DFT results

MnCa2N3 (C2/c) by DFT-PBE => enthalpy of formation -0.67 eV atom⁻¹
SnNiZr half-Heusler by DFT-HSE06 => theoretical smallest direct band-gap energy Eg,dir 1.23 eV; vs experiment: smallest direct gap = 1.0 eV (half-Heusler, single crystal, optical reflectivity with Kramers-Kronig analysis)